Calculated properties

tetragonal Ru2GaP (space group P4/mmm, no. 123), same cell size and shape as Ru2AlP by DFT (r2SCAN) -> electronic density of states near the Fermi level (within about 0.2 eV) 0.183 states/eV per atom, average v_F 8.312 10⁵ m/s, ħω_p (directional average) 6.357 eV, ħω_p,ab 6.820 eV, intraband plasma frequency ω_p (E ∥ c) 5.311 eV, ρ_0λ averaged over transport directions 12.54 10⁻¹⁶ Ω m²
wurtzite BeSe, under +4.5% shear between [1-100] and [11-20] by DFT (r2SCAN) (remark: without LO-TO splitting) -> highest optical phonon frequency at Γ 561 cm⁻¹; vs experiment: BeSe (F-43m): highest zone-centre phonon = 501 cm⁻¹ (film, Raman scattering)
TlTaCl6 (space group C2/c) by r2SCAN+rVV10 -> EFG V_zz (Tl) -0.84 ×10²¹ V/m², Tl-site field-gradient asymmetry parameter 0.57, EFG V_zz (Ta) 0.83 ×10²¹ V/m², Ta-site field-gradient asymmetry parameter 0.60, Ta quadrupolar coupling constant C_Q (absolute value) 63.4 MHz, highest Ta NQR frequency 13.1 MHz
tetragonal ordered LiIn0.5Ga0.5S2 (space group I-4, no. 82) by DFT (r2SCAN) -> splitting of the top two valence bands 0.02 eV
tetragonal SrMgPd5P2 (space group P4/mmm, no. 123) by DFT (r2SCAN) -> interband contribution to ε_2 at 3 eV 8.4, interband contribution to ε_2 at 5 eV 5.0
alpha-ZnP2O6 by Boltzmann equation in r2SCAN -> ratio of coherence conductivity κ_c to total lattice thermal conductivity κ_L at 300 K (BTE with the r2SCAN functional) 9.34 %, κ_ph anisotropy ratio (max/min, 300 K, r2SCAN-BTE) 3.24, worst-direction phonon thermal conductivity k_ph at 300 K (Boltzmann transport, r2SCAN) 2.40 W/mK, mean ratio of phonon line width to phonon frequency at 300 K (DFT-BTE, r2SCAN) 2.37 %, κ_l,avg at T = 300 K (r²SCAN) 4.2 W/mK
LaCu2AlSn (space group P4/nmm) by DFT (r2SCAN) -> real part of the dielectric function at 633 nm -0.16, ε″(633 nm) 14
LiNbO3-type NiTiO3, temperature: 600 K by r2SCAN+U -> median mean free path of heat carriers 17 nm, median v_g (heat carriers) 3.9 km s⁻¹, τ_median of heat-conducting phonons 3.7 ps
triclinic FeVO4·H2O (space group P-1, no. 2) by hybrid DFT (HSE06) -> theoretical energy band gap 3.67 eV
monoclinic Na2PbPuS4 (space group P2/m, no. 10) by DFT (r2SCAN) -> n(Pb 6s) per atom summed over filled states 1.9, centroid of the occupied Pb 6s PDOS (E_VBM = 0) -6.42 eV, n(Pb 6p) per atom summed over filled states 1.5, n(Pu 6d) per atom summed over filled states 2.3, n(Pu 5f) per atom summed over filled states 5.1, centroid of the occupied Pu 5f PDOS (E_VBM = 0) -1.58 eV
Ruddlesden-Popper Sr2TiO4 (space group I4/mmm), self-trapped hole by DFT (r2SCAN) -> energy gain of the trapped state over the delocalized state 0.52 eV, E_t − E_v 1.59 eV, lattice deformation energy 1.07 eV, migration barrier 0.09 eV
Fe2CoSn (space group F-43m) by DFT (r2SCAN) -> spectral reflectance R(λ) at 450 nm 50 %, spectral reflectance R(λ) at 550 nm 59 %, spectral reflectance R(λ) at 633 nm 61 %, spectral reflectance R(λ) at 650 nm 60 %
hexagonal V2ZnN (space group P63/mmc, no. 194), same cell size and shape as Ti2ZnN by revTPSS -> electronic density of states near the Fermi level (within about 0.2 eV) 0.673 states/eV per atom
cubic Fe3Ge (space group Fm-3m, no. 225), +1% uniaxial deformation along [111] by MACE-MPA-0 (machine-learned potential) -> strain energy per atom 1.053 meV per atom, uniaxial tensile stress (negative in compression) 2.787 GPa
LiCu5I6 (space group P3m1) by r2SCAN+rVV10 -> n(Cu 3d) per atom summed over filled states 9.9, centroid of the occupied Cu 3d PDOS (E_VBM = 0) -1.67 eV, n(I 5p) per atom summed over filled states 5.4, centroid of the occupied I 5p PDOS (E_VBM = 0) -3.44 eV
monoclinic SrZnOTe (space group P21, no. 4), Cd atom occupying a Zn lattice site, substitution level 1/8 by DFT-PBEsol -> substitutional energy 0.42 eV
hexagonal DyAgSi (space group P-62m, no. 189) by DFT (r2SCAN) -> V/N 19.8 A^3/atom
orthorhombic Ba4AsSe2 (space group Cmcm, no. 63) by r2SCAN+rVV10 -> average Ba Bader charge 1.25 e, average As Bader charge -1.93 e, average Se Bader charge -1.47 e
perovskite GdCoO3 by r2SCAN+U -> saturation magnetic polarisation J_s 0.77 T
Nb3Y on amorphous Al2O3 by DFT (r2SCAN) (remark: a learned potential made the glass) -> vacuum WF of the gate electrode with the dielectric removed 2.98 eV, unrelaxed W_sep 3.06 J/m^2
orthorhombic Mg2Sn (space group Pnma, no. 62) by DFT (r2SCAN) -> EFG V_zz (Sn) 4.05 ×10²¹ V/m², Sn-site field-gradient asymmetry parameter 0.91
Mn3PdP4 (space group P21/m), double counting: fixed, bands: r2scan, kelvin: 600 by r2SCAN+DMFT at 600 K with a fixed double counting, paramagnetic -> PM-state E_gap (DMFT) 0.0 eV, largest screened local moment along one axis from paramagnetic DMFT 0.90 μ_B, highest DMFT-calculated instantaneous local moment along the quantization axis 2.08 μ_B
tetragonal Cs2TlVSe4 (space group I-42m, no. 121) by DFT (r2SCAN) -> r2SCAN band gap without spin-orbit coupling 1.77 eV
rhombohedral Sr4LaSbTe2Se2 (space group R3m, no. 160) by G0W0 with spin-orbit coupling -> theoretical energy band gap 1.46 eV
Dy4RhCd (space group F-43m) by DFT (r2SCAN) -> minimum Dy–Rh interatomic distance 2.79 Å, d_NN(Cd–Cd) 3.07 Å, minimum Dy–Cd interatomic distance 3.25 Å
triclinic V2SiO6 (space group P1, no. 1) by r2SCAN+U (remark: the magnetic order is undecided) -> largest atomic magnetic moment 1.19 μ_B, saturation magnetic polarisation J_s 0.24 T, energy by which FM order is favored over the best competing order 0.0 meV per magnetic atom
tetragonal Fe4CoNi15 (space group P4/mmm, no. 123) by MEAM (force field) -> V/N 11.2 A^3/atom
tetragonal Ag8Ge (space group I4/mmm, no. 139) by DFT (r2SCAN) -> plasma energy ħω_p 5.89 eV, r.m.s. Fermi speed 9.49 ×10⁵ m/s, resistivity–mean free path product (ρλ) 14.0 ×10⁻¹⁶ Ω m², minimum unscreened plasma frequency 5.69 eV, ω_p,max 6.29 eV, resistivity–mean free path product along the best axis 12.1 ×10⁻¹⁶ Ω m²
cubic BaZn3Sn4O12 (space group Im-3, no. 204), Ba monovacancy by DD-RSH-CAM (remark: further charges may be stable) -> (2+/0) transition level above the valence band 1.39 eV, (2+/0) transition level below the conduction band 2.72 eV, (0/2-) transition level above the valence band 1.58 eV, (0/2-) transition level below the conduction band 2.53 eV
RbZn2(SeO3)2(OH) (space group P-1) by DFT (r2SCAN) -> formation energy from the elements -1.33 eV atom⁻¹
SrYAu2Zn2 (space group P-3m1) by DFT-PBEsol -> lowest optical phonon frequency at Γ (imaginary shown as negative) 62.06 cm⁻¹, 300 K lattice-scattering resistivity in the basal plane 19.44 μΩ-cm, phonon-limited resistivity along the c axis at 300 K 74.04 μΩ-cm, electron-phonon coupling constant λ 0.439, mean free path l_e of conduction electrons at 300 K 5.822 nm
trigonal ordered Mg2Zn0.5Hg0.5As2 (space group P3m1, no. 156), superlattice with a 1 + 1 repeat by DFT (r2SCAN) -> hole effective mass (harmonic mean over directions) 0.257 mₑ, median photon energy of the optical transitions 3.523 eV